Mg2SiSeS3 (space group P1) was studied in hybrid DFT (HSE06), where its formation energy equals -1.13 eV per atom.
Within r2SCAN+rVV10, WSbOF9 (space group P4/n) is found to have a formation energy of -2.63 eV per atom.
Zr2TiS2Se4 (space group P3m1) was studied in DFT (r2SCAN) (remark: doubtful: it includes the strain energy of another functional's geometry), where its formation energy equals -1.55 eV per atom.
Within revPBE+D3, cotunnite-type calcium hydride is found to have a formation energy of -0.65 eV per atom. As measured, CaH2 (Pnma) has a formation enthalpy of -181 kJ/mol.